Calculated properties

Q: What does DFT (r2SCAN) give for ferroelectric LiNbO3 (space group R3c)?
A: The formation energy is -2.80 eV per atom.
In the lab, LiNbO3 (R3c) shows a formation enthalpy of -1342 kJ/mol, or -2.782 eV/atom (rhombohedral, powder, 298 K, oxide melt solution calorimetry with thermochemical cycle).

Q: What does DFT (r2SCAN) give for Ti2Fe3Si4 (space group Cmce, no. 64)?
A: The formation energy is -0.48 eV per atom.

Task: estimate the DFT (r2SCAN) result for Mg2STe (space group Pmc2_1, no. 26).
Answer: formation energy -1.33 eV per atom

Q: What does DFT (r2SCAN) give for Mg14MnAl (space group Amm2, no. 38)?
A: The formation energy is 0.02 eV per atom.

Q: What does hybrid DFT (HSE06) give for Mg2Hf2Zr (space group I4/mmm)?
A: The formation energy is 0.04 eV per atom.

Task: estimate the DFT-PBEsol result for Mn3Co (space group Pm-3m) (remark: doubtful).
Answer: formation energy -0.03 eV per atom

Q: What does DFT (r2SCAN) give for CaAl4As4Se (space group R3m)?
A: The formation energy is -0.83 eV per atom.

Q: What does DFT (LDA) give for U2MoWB8 (space group Amm2) (remark: doubtful)?
A: The formation energy is -0.50 eV per atom.

Task: estimate the PET-OMat-S (machine-learned potential) result for Hf5In2N3 (space group R-3m, no. 166).
Answer: formation energy -1.20 eV per atom

Q: What does DFT (r2SCAN) give for Ag2ZnAl3 (space group P4/mmm, no. 123)?
A: The formation energy is 0.04 eV per atom.

Q: What does HSEsol give for Sr7PtGa16Te16Se16 (space group P2)?
A: The formation energy is -0.95 eV per atom.

Task: estimate the DFT (r2SCAN) result for Ta2Ni3Al (space group P6_3/mmc, no. 194).
Answer: formation energy -0.39 eV per atom

Task: estimate the r2SCAN+rVV10 result for Rb2S2 (space group Immm, no. 71).
Answer: formation energy -1.09 eV per atom

Task: estimate the DFT (r2SCAN) result for InSnSb (space group R3m, no. 160).
Answer: formation energy 0.01 eV per atom

Q: What does r2SCAN+rVV10 give for Pt3InAs5 (space group P21/c)?
A: The formation energy is -0.50 eV per atom.

Q: What does PET-OMat-S (machine-learned potential) give for Ti2Ag2CoCuAl2 (space group P-4m2, no. 115)?
A: The formation energy is -0.20 eV per atom.